First-principles data

PtCu3 [Cmmm]
functional: DFT-r2SCAN
softest optical mode frequency at q = 0 (negative if unstable): 74.89 cm⁻¹
direction-averaged CLTE at room temperature: 12.27 ×10⁻⁶ K⁻¹
Gruneisen gamma at room temperature: 2.194
heat capacity at constant pressure (300 K): 98.04 J/(mol K)
entropy at 298.15 K: 139.52 J/(mol K)

Cs3Mo2O6F3 [P63/mmc, No. 194]
functional: DFT-r2SCAN
molar heat capacity at constant volume at 50 K: 104 J/(mol K)
molar heat capacity at constant volume at 100 K: 172 J/(mol K)
molar heat capacity at constant volume at 200 K: 246 J/(mol K)
molar heat capacity at constant volume at 298 K: 283 J/(mol K)
molar heat capacity at constant volume at 600 K: 326 J/(mol K)
molar heat capacity at constant volume at 1000 K: 340 J/(mol K)

VCr2Ni9 [P4/mmm, No. 123]
functional: DFT-r2SCAN
energy above the hull (EAH): 17 meV/atom
E_coh: 4.52 eV per atom
DOS(EF): 0.62 per eV per atom
band value of the electronic specific heat coefficient: 17.6 mJ/(mol K²)
calculated density: 8.61 g/cm^3

RuO2 [P42/mnm]
functional: PBEsol+DMFT
γel: 13.659 mJ/(mol K²)
measured: Sommerfeld coefficient 5.13 mJ/(mol K²) (from 1.1 to 10 K, from the heat capacity, on a single crystal)

PdAlCrO6 [P42nm, No. 102]
functional: DFT-r2SCAN
S_vib at 50 K: 2.7 J/(mol K)
S_vib at 100 K: 16.2 J/(mol K)
S_vib at 200 K: 66.6 J/(mol K)
S_vib at 298 K: 118.8 J/(mol K)
S_vib at 600 K: 245.7 J/(mol K)
S_vib at 1000 K: 353.7 J/(mol K)

Cu2SiSe3 [Cmc21, No. 36]
functional: DFT-r2SCAN
molar heat capacity at constant volume at 50 K: 48.6 J/(mol K)
molar heat capacity at constant volume at 100 K: 93.6 J/(mol K)
molar heat capacity at constant volume at 200 K: 127.8 J/(mol K)
molar heat capacity at constant volume at 298 K: 138.6 J/(mol K)
molar heat capacity at constant volume at 600 K: 146.4 J/(mol K)
molar heat capacity at constant volume at 1000 K: 148.8 J/(mol K)

Y3AlGe3 [Cmcm, No. 63]
functional: DFT-r2SCAN
energy above the hull (EAH): 6 meV/atom
E_coh: 4.80 eV per atom
DOS(EF): 0.48 per eV per atom
band value of the electronic specific heat coefficient: 7.91 mJ/(mol K²)
calculated density: 5.60 g/cm^3

Sc8C4N [R-3m]
functional: DFT-r2SCAN
energy above the hull (EAH): 36 meV/atom
E_coh: 6.00 eV per atom
DOS(EF): 0.21 per eV per atom
band value of the electronic specific heat coefficient: 6.4 mJ/(mol K²)
calculated density: 3.40 g/cm^3

CoPd2Pt2 [I4/mmm, No. 139]
functional: DFT-r2SCAN
energy above the hull (EAH): 0.0 meV/atom
E_coh: 4.97 eV per atom
DOS(EF): 0.89 per eV per atom
band value of the electronic specific heat coefficient: 10.50 mJ/(mol K²)
calculated density: 15.3 g/cm^3
formation energy per atom including spin-orbit coupling: -0.100 eV per atom

Sr2YAgCu2O7 [Ima2, No. 46]
functional: r2SCAN+U
energy above the hull (EAH): 66 meV/atom
DOS(EF): 0.12 per eV per atom
band value of the electronic specific heat coefficient: 3.6 mJ/(mol K²)
calculated density: 5.96 g/cm^3

SrAs [P-62m, No. 189], temperature: 300
functional: self-consistent phonons (a learned potential corrected by r2SCAN+rVV10, on DFT's structure as the potential relaxed it when warm)
SCPH phonon entropy Sph(300 K) from an ML potential with an r²SCAN correction: 78.4 J/(mol K)
SCPH stabilisation temperature with a machine-learned force field corrected to the r2SCAN level: 0.0 K
lattice anharmonicity σ at room temperature (SCPH with an r²SCAN-corrected force field, zero-point effects omitted): 0.20

BaIrAgGa2 [P4/mmm, No. 123]
functional: DFT-r2SCAN
energy above the hull (EAH): 50 meV/atom
E_coh: 4.00 eV per atom
DOS(EF): 0.28 per eV per atom
band value of the electronic specific heat coefficient: 3.35 mJ/(mol K²)
calculated density: 7.88 g/cm^3
formation energy per atom including spin-orbit coupling: -0.460 eV per atom

Sc2NbMo3 [R-3m, No. 166]
functional: PBEsol+DMFT
γel: 23.274 mJ/(mol K²)

HfNi2P2 [P-3m1, No. 164]
functional: PET-OMAD-S (machine-learned potential)
softest optical mode frequency at q = 0 (negative if unstable): 142.8 cm⁻¹
direction-averaged CLTE at room temperature: 7.924 ×10⁻⁶ K⁻¹
Gruneisen gamma at room temperature: 1.572
heat capacity at constant pressure (300 K): 110.50 J/(mol K)
entropy at 298.15 K: 134.20 J/(mol K)

MgRu2O5 [Pmn21, No. 31]
functional: PET-OMat, harmonic, on a structure that the potential relaxed and DFT didn't
upper edge divided by lower edge of the lowest-frequency gap in the phonon spectrum computed with a machine-learning force field (1 without a gap): 1
zero-point energy from a machine-learned potential: 73.0 meV/atom
vibrational entropy at 298 K by a learned potential: 123.2 J/(mol K)

non-crystalline hafnium yttrium oxide (Y/(Hf+Y) = 0.15)
functional: r2SCAN+rVV10
remark: a learned potential made the glass
S_vib at room temperature: 2.48 k_B per atom
zero-point energy: 66.2 meV/atom